Calculated properties

Q: What does r²SCAN give for a neutral Mg vacancy (next to 2 Se and 2 Te) in Mg3SeTe2 in I-4m2 (30-atom cell, from the pure elements)?
A: The defect formation energy is 4.6 eV.

Q: What does r2SCAN+rVV10 give for Cs2 Po1 in P4$_2$/mnm?
A: The volume is 75 Å³/atom.

Task: estimate the r2SCAN+rVV10 result for Br1 Cl1 Cs1 F1 in P4mm.
Answer: energy of formation -1.6 eV/atom

Q: What does r2SCAN+rVV10 give for Ag2BiTeI3 in Amm2?
A: The volume is 34 Å³/atom.

Task: estimate the HSE06 result for Ba2 H6 Li1 Na1 in Fm-3m.
Answer: computed least direct gap 3.15 eV

Q: What does PET-OMAD-S (machine-learned potential) give for NaI in Fm-3m (at 2 GPa) (remark: without LO-TO splitting)?
A: The top optical phonon is 146 cm-1.
When NaI (Fm-3m) is measured, the highest zone-centre phonon is 115 cm⁻¹ (film, far-infrared transmission).

Q: What does mBJ give for perovskite KMgH$_3$ (-2.25% uniaxial strain along [111], other dimensions held)?
A: The mean electron mass is 0.45 m_e.

Q: What does r2SCAN+rVV10 give for As1 K1 Sn1 in P6$_3$mc?
A: The volume is 31 Å³/atom.
Experimentally, it has a volume of 31.13 Å³/atom (diffraction).

Q: What does HSE06@PBE give for Ge1 N4 Pb1 Si1 in Pm?
A: The computed smallest direct gap is 1.560 eV.

Q: What does r²SCAN give for TiReB in P-62m?
A: The net moment is 0.0 μB/atom.

Task: estimate the PBEsol result for Hg2 Ni3 S2 in R-3m.
Answer: phonon-limited resistivity at 300 K 20 μΩ cm

Task: estimate the HSEsol result for P2 Se6 Tl1 Y1 in P2$_1$.
Answer: energy of formation -0.8 eV/atom

Q: What does MACE-MPA-0 (machine-learned potential) give for ordered In$_{0.75}$Ga$_{0.25}$As in Pmm2?
A: The shear modulus (Hill average) is 22.42 GPa, the Young's modulus (Hill average) is 59.05 GPa, the Poisson's ratio (Hill average) is 0.317, the Vickers hardness (empirical estimate) is 3.385 GPa, the longitudinal speed of sound in a polycrystal is 3.992 km/s and the transverse speed of sound in a polycrystal is 2.067 km/s.

Q: What does HSE06 give for Cr1 H4 Na1 in P2$_1$?
A: The computed least direct gap is 4.15 eV and the density is 2.19 g/cm³.

Q: What does PBEsol give for TaSiC2 in I-42d?
A: The computed band gap is 0.0 eV.

Task: estimate the HSE06@PBE result for α-NaOH in Cmcm (-4.5% uniaxial strain along [010]).
Answer: computed band gap 4.7 eV